Simulation summary

Crystal	Symmetry	Case	Method	Remark	Result	experimental value
Sr3SbO6	R-3	-	DFT (r2SCAN)	-	modulus of rigidity 30.5 GPa; Young's modulus E 82.5 GPa; Poisson's ratio ν 0.35; volumetric mass density 4.81 g/cm^3; incompressibility K 91.5 GPa; universal elastic anisotropy index 0.20	-
LiZrPtGa	F-43m	-	LAK	-	formation energy from the elements -0.94 eV/atom	-
BeZnSn2As4	I-4	O(As), Δμ at the growth limit of lowest defect ΔH_f	r²SCAN with HSE06 band edges	further charges may be stable	ΔE_f(q = +1) with the Fermi energy at the VBM 3.71 eV; ΔE_f(q = 0) with the Fermi energy at the VBM 4.04 eV; ΔE_f(q = -1) with the Fermi energy at the VBM 4.37 eV; ΔE_f(q = -2) with the Fermi energy at the VBM 5.56 eV; ΔE_f(q = -3) with the Fermi energy at the VBM 6.92 eV	-
MgZr2Al2	P4/mbm	-	DFT (r2SCAN)	-	EFG tensor eigenvalue V_zz for Mg 0.73 ×10²¹ V/m²; EFG asymmetry parameter η at the Mg site 0.00; modulus of the magnesium nuclear quadrupole coupling e²Qq/h 3.50 MHz; highest-frequency Mg NQR line 1.05 MHz; EFG tensor eigenvalue V_zz for Zr 8.21 ×10²¹ V/m²; EFG asymmetry parameter η at the Zr site 0.20	-
Sr2CoReO6	R-3	-	r²SCAN+U	-	solar absorptance at zero transmittance 80 %; light transmittance τ_v of a 10 nm layer 69 %; spectral width of the hyperbolic regime 0.00 eV; interband ε_2 averaged over 800–2500 nm 2.3	-
hexagonal lithium phosphide	P63/mmc	(10-11) surface plane, Li termination above 2 Li, from the bulk band edges	hybrid DFT (HSE06)	-	surface ionisation energy 3.22 eV	-
Ti5S4	I4/m	-	PET-OMat-S (machine-learned potential)	-	bulk elastic modulus 98 GPa	-
Y2MoMnSi2C	Cm	-	DFT (r2SCAN)	-	resistivity–mean free path product along the worst axis 74.1 ×10⁻¹⁶ Ω m²	-
BaUNpS6	P-31c	-	r²SCAN+rVV10	-	mean atoms-in-molecules (AIM) charge on Ba 1.58 e; mean atoms-in-molecules (AIM) charge on U 2.20 e; mean atoms-in-molecules (AIM) charge on Np 2.05 e; mean atoms-in-molecules (AIM) charge on S -0.97 e	-
AgSn2Sb3	Cc	-	r²SCAN+rVV10	-	Fermi-level density of states g(E_F) in the presence of SOC 0.07 per eV per atom	-
InGa4Bi	P6/mmm	-	DFT (r2SCAN)	-	g(E_F) 0.41 per eV per atom	-
γ-zinc phosphate	-	-	DFT (r2SCAN)	-	atomic volume 12.2 Å³ per atom	Zn3(PO4)2 (C2/c): volume = 12.80 Å³/atom (diffraction)
AgGaSiS4	I-4	S vacancy	r²SCAN with HSE06 band edges	-	number of unpaired electrons per defect of charge +2 0.00; number of unpaired electrons per defect of charge 0 0.00; number of unpaired electrons per defect of charge -1 1; number of unpaired electrons per defect of charge -2 0.00	-
La–Al–O glass (20 at.% La, 20 at.% Al and 60 at.% O)	-	Zn(Al), site average	hybrid DFT (HSE06)	this method missed its lab check; a learned potential made the glass; only 1 of 6 sites gave a value	vertical CTL (-1 → 0) vs. VBM 0.00 eV; E_C − E_t, vertical transition -1 → 0 5.29 eV	-
SrAg4Sb2	R-3m	neutral V(Ag), 6c site (0, 0, 0.14), under Ag-rich conditions	DFT (r2SCAN)	-	defect formation energy 0.09 eV	-
SiAs4Se8	F-43m	V(Se), Wyckoff 16e, fractional coordinates (0.62, 0.62, 0.62), defect formation energy minimized over allowed chemical potentials	r²SCAN+rVV10 with HSE06 band edges	further charges may be stable	formation energy (E_F = E_g/2) 1.00 eV	-
ZnSiAs2 (110) on GaAs (110)	-	-	r²SCAN+rVV10	-	ideal work of separation 1.71 J m⁻²; shortest film–substrate distance 2.39 Å; interface dipole (ID) 0.104 eV	-
Ag2Ga2Se3S	C2	-	DFT (r2SCAN)	-	electron Fröhlich coupling constant 0.331; electron-polaron binding energy E_b 8.8 meV; e⁻ polaron eff. mass 0.13 m0; Fröhlich polaron coupling constant for holes 0.669; polaron binding energy E_p (holes) 18 meV; effective longitudinal optical phonon frequency 26 meV	-
Y3Co4Al4	I-43m	-	DFT (r2SCAN)	-	mean atoms-in-molecules (AIM) basin volume for Y 16.6 Å^3; mean atoms-in-molecules (AIM) basin volume for Co 22.5 Å^3; mean atoms-in-molecules (AIM) basin volume for Al 13.3 Å^3	-
Sc4Ir5Zn	P4/mmm	-	DFT (r2SCAN)	-	modulus of rigidity 89.3 GPa; Young's modulus E 231 GPa; Poisson's ratio ν 0.29; volumetric mass density 12.6 g/cm^3; incompressibility K 188 GPa; universal elastic anisotropy index 0.06	-
Hf3Co8Au	P3m1	-	r²SCAN + SOC	-	theoretical maximum energy product 113 kJ/m³; magnetization due to electron spin 0.75 T	-
Ti3Al (0001) on Li2O (111)	-	-	r²SCAN+rVV10	-	shortest film–substrate distance 1.93 Å; interface dipole (ID) 3.83 eV	-
In2GaSb2As	P3m1	-	DFT (r2SCAN)	metallic, and in good metals electrons carry most of the heat; the lattice part leaves out scattering by electrons, so may be too high	lowest optical-branch frequency at the BZ center (negative for an imaginary mode) 33.64 cm-1; mean phonon thermal conductivity κ_ph at a temperature of 300 K 12.20 W/(m K); lattice thermal conductivity perpendicular to the c axis at room temperature 12.98 W/(m K); lattice contribution to the c-axis thermal conductivity at room temperature 10.63 W/(m K); mean κ_lat of the monoisotopic crystal at room temperature 12.28 W/(m K)	-
B2 TiAu	Pm-3m	-	hybrid DFT (HSE06)	doubtful	net spin moment 0.67 μ_B/atom	-
BaLa(BO3)2	C2/c	-	DFT (r2SCAN)	-	partial DOS of Ba 5d states at E_F per eV and Ba atom 0.063; partial DOS of La 5d states at E_F per eV and La atom 0.080; partial DOS of La 4f states at E_F per eV and La atom 0.042; partial DOS of B 2p states at E_F per eV and B atom 0.003; partial DOS of O 2p states at E_F per eV and O atom 0.51	-
VRu3P2	Pmc21	-	DFT (r2SCAN)	-	partial DOS of V 3d states at E_F per eV and V atom 0.34; partial DOS of Ru 4d states at E_F per eV and Ru atom 0.36; partial DOS of P 3p states at E_F per eV and P atom 0.036	-
KAuO2 (potassium aurate)	Cmcm	-	DFT (r2SCAN)	-	E_above_hull 12 meV/atom; E_coh per atom 3.39 eV/atom; volumetric mass density 5.84 g/cm^3; formation energy E_f calculated with spin–orbit coupling (SOC) -0.930 eV/atom	KAuO2 (Pmmm): density = 7.06 g/cm³ (X-ray powder diffraction)
monoclinic zirconia	P21/c	valence-band holes	HSE06 + SOC	-	Seebeck coefficient S at T = 900 K and doping concentration 1e+18 cm⁻³ 785 uV/K; Seebeck coefficient S at T = 900 K and doping concentration 1e+19 cm⁻³ 587 uV/K; Seebeck coefficient S at T = 900 K and doping concentration 1e+20 cm⁻³ 389 uV/K; Seebeck coefficient S at T = 900 K and doping concentration 1e+21 cm⁻³ 192 uV/K	-
NpAl3	Pm-3m	Ca substituting for Np, 1 in 8	DFT (LDA)	not the ground state	N(E) within ~0.4 eV of E_F 1.541 states/eV per atom; spin polarization near the Fermi level 62.46 %; net magnetic moment of the simulation cell (spin only) 26.89 μ_B; largest single-site spin moment (m_max) 3.273 μ_B	-
PbZrO3 (001) with a GaAs (110) overlayer	-	-	r²SCAN+rVV10 with HSE06 band edges	-	valence band step from PbZrO3 to GaAs 2.48 eV; conduction band step from PbZrO3 to GaAs 0.256 eV	-
Y6CP2	P21/c	-	DFT (r2SCAN)	-	μ_0M_s 0.10 T; spin polarization at the Fermi level 39 %	-
GdPt2Ge2	P4/nmm	-	DFT (r2SCAN)	-	formation energy from the elements -0.93 eV/atom	-